Computed values

Task: estimate the r²SCAN result for Zr2CeO6 (P4_2/nmc).
Answer: computed band gap 2.49 eV

Q: What does GGA-PBE give for Bi2Tl2Te3Se (Cm)?
A: The directionally averaged hole effective mass (harmonic mean) is 0.174 m_e and the TlBiSe2–TlBiTe2 mixing energy (R-3m endmembers as reference) is 5.263 meV/atom.

Task: estimate the r²SCAN result for a neutral Se vacancy in TaNaSe2 (P6_3/mmc).
Answer: formation energy of a vacancy of the most electronegative species 4.05 eV and change in total supercell magnetisation on introducing a vacancy 0.00 Bohr magnetons

Measurements on CuBr (F-43m) find a formation enthalpy of -104.6 kJ/mol (298 K).
Q: What does rev-vdW-DF2 give for CuBr (Fm-3m)?
A: The formation enthalpy is -0.12 eV per atom.

Task: estimate the r²SCAN result for CsLiWO4 (P213) (no spin).
Answer: crystal density 4.38 g cm⁻³ and atomisation energy per atom 5.51 eV per atom

Task: estimate the r²SCAN result for Co2NiPt (P4/mmm).
Answer: crystal density 12.81 g cm⁻³, formation energy ΔE_cp relative to the most competing phases 7 meV/atom, atomisation energy per atom 5.05 eV per atom and DOS at the Fermi level 0.67 per eV per atom

Task: estimate the r²SCAN with spin-orbit coupling result for BiSn2K2As (Pmn2_1).
Answer: r²SCAN spin-splitting energy ΔE at the VBM 180 meV, proportion of spin along one axis at the top of the valence band (r2SCAN meta-GGA) 99 %, overall uniaxial spin fraction at the valence band maximum in r²SCAN 90 % and CB-edge spin splitting Δ_c from r2SCAN 68 meV

Task: estimate the GGA-PBE result for Co4Nb3Si4 (Immm).
Answer: volume 13.1 Å^3/atom

Q: What does GGA-PBEsol give for A15 V3Ge (Pm-3n)?
A: The density of states N(E) averaged over approximately E_F ± 0.2 eV is 1.478 states/eV per atom.

Q: What does r²SCAN's bands fitted to HSE06's (with spin-orbit coupling) give for SnHf2N4 (Fd-3m) (temperature: 300, bands: hse06, doping: 19)?
A: The band gap E_g used in the calculation (HSE06 including spin–orbit interaction, overlap counted as negative) is 0.61 eV.

Task: estimate the HSE06, on r²SCAN's cells result for Sr7Cs34S24 (P1).
Answer: dE_g/d(ln V) (HSE06) -1.98 eV and pressure derivative of the energy gap calculated with HSE06 121 meV per GPa

Q: What does r²SCAN+rVV10 give for EuYO4H2 (P2_1/m) (remark: the magnetic order is undecided)?
A: The total magnetic moment per atom is 0.75 Bohr magnetons per atom.

Task: estimate the r²SCAN result for Rh6TiB4 (P-6m2) (remark: the magnetic order is undecided).
Answer: largest local moment 0.36 Bohr magnetons, magnetization 0.05 T, absolute DOS spin polarization at E_F 6 % and min(E_non-FM) − E_FM 0.0 meV per magnetic atom

Q: What does r²SCAN+U give for VCrSr2O6 (Fm-3m)?
A: The crystal density is 5.49 g cm⁻³.

Q: What does r²SCAN+rVV10 give for AgCsTeBr (P4/nmm)?
A: The crystal density is 5.22 g cm⁻³, the formation energy ΔE_cp relative to the most competing phases is 65 meV/atom, the atomisation energy per atom is 2.98 eV per atom and the DOS at the Fermi level is 0.19 per eV per atom.

Q: What does r²SCANh give for La2TiO2N2 (I4/mmm)?
A: The total magnetic moment per atom is 0.00 Bohr magnetons per atom.

Task: estimate the GGA-PBEsol result for L10 PdAu (P4/mmm) (remark: doubtful).
Answer: density of states N(E) averaged over approximately E_F ± 0.4 eV 0.966 states/eV per atom, modulus of rigidity (Hill average) 51.14 GPa, modulus of elasticity (Hill average) 140.9 GPa, ν_VRH 0.377, longitudinal sound velocity v_l (polycrystalline) 4.021 km s⁻¹ and shear sound speed (polycrystalline) 1.785 km s⁻¹

Q: What does r²SCAN give for IrRhO4 (P2/c)?
A: The crystal density is 9.57 g cm⁻³, the formation energy ΔE_cp relative to the most competing phases is 77 meV/atom, the atomisation energy per atom is 4.89 eV per atom and the DOS at the Fermi level is 0.65 per eV per atom.

Experiment gives FeSb2 (Pnnm) a formation enthalpy of -15.1 kJ/mol, or -0.0522 eV/atom (298 K).
Task: estimate the GGA-PBE result for FeSb2 (Pnnm).
Answer: formation enthalpy -0.02 eV per atom

Task: estimate the rev-vdW-DF2 result for PdHg2F4 (Immm).
Answer: formation enthalpy -1.22 eV per atom

Q: What does DD-r²SCANH with spin-orbit coupling give for PdCs2Se2 (Immm)?
A: The computed band gap is 2.22 eV.

Task: estimate the r²SCAN result for CuNb8Ti2 (I4/mmm).
Answer: total magnetic moment per atom 0.00 Bohr magnetons per atom

Q: What does r²SCAN+U give for VCrCsCl6 (P3m1)?
A: The crystal density is 2.70 g cm⁻³ and the formation energy ΔE_cp relative to the most competing phases is 17 meV/atom.

Q: What does GGA-PBEsol give for WMoC2 (P-6m2) (lattice fixed to that of TaWC2)?
A: The ⟨d_NN⟩ is 2.220 Å and the average distance from the Mo site to its 6 nearest neighbors is 2.221 Å.

Task: estimate the r²SCAN+rVV10 result for LuRhO3 (Pnma).
Answer: crystal density 9.89 g cm⁻³, formation energy ΔE_cp relative to the most competing phases -43 meV/atom and atomisation energy per atom 6.26 eV per atom

Task: estimate the r²SCAN result for L12 VNi3 (Pm-3m).
Answer: modulus of rigidity 91 GPa and Young's modulus of elasticity 241 GPa

Q: What does HSE give for SrCa3Sb2O (Imm2)?
A: The computed minimum vertical gap between the valence and conduction bands is 1.80 eV.

Measurements on FeO (Fm-3m) find an ordered moment of 4.03 μB (for Fe, for the composition Fe₀.₉₉O, at 8 K, by neutron diffraction, on a powder).
Task: estimate the HSE result for FeO (P4_2/mmc).
Answer: largest local moment 3.41 Bohr magnetons, magnetization 0.00 T and min(E_non-FM) − E_FM -80 meV per magnetic atom

Task: estimate the GGA-PBE result for Mg3NF3 (Pm-3m) (+2.4% biaxial strain in (111), no Poisson relaxation).
Answer: lowest optical phonon frequency at Γ (imaginary shown as negative) 194.7 cm-1

Task: estimate the r²SCAN result for TiVMoB6 (P-6m2).
Answer: formation enthalpy -0.73 eV per atom

Task: estimate the HSE result for CuNaO (I4/mmm).
Answer: computed band gap 2.64 eV

Q: What does r²SCAN+rVV10 give for YBr3 (P6_3/mmc)?
A: The computed band gap is 2.95 eV.